Computed values

PbCdCl₄ in No. 88 was studied in r²SCAN, where its high-frequency relative permittivity equals 3.90. Within r²SCAN, CsBe₂(BO₃)F₂ in No. 155 is found to have a high-frequency relative permittivity of 2.26. GaSe in No. 12 was studied in r²SCAN, where its high-frequency relative permittivity equals 6.61. Measurements on GaSe (phase not stated) find an electronic permittivity of 7 (single crystal, optical dielectric constant). Within r²SCAN, body-centered tetragonal BN is found to have a high-frequency relative permittivity of 4.36. Experimentally, BN (F-43m) has an electronic permittivity of 4.46. Within r²SCAN, TeCl₂ in No. 11 is found to have a high-frequency relative permittivity of 7.68. Within r²SCAN, ordered TlI₁.₅Br₀.₅ in No. 129 is found to have a high-frequency relative permittivity of 6.18. Within r²SCAN, NbVO₅ in No. 33 is found to have a high-frequency relative permittivity of 4.82, a min ω_opt(Γ) of 27 1/cm, a highest phonon frequency at Γ with the non-analytical term correction of 1047 1/cm and an average frequency ω_avg of the polar lattice vibrations of 96 1/cm.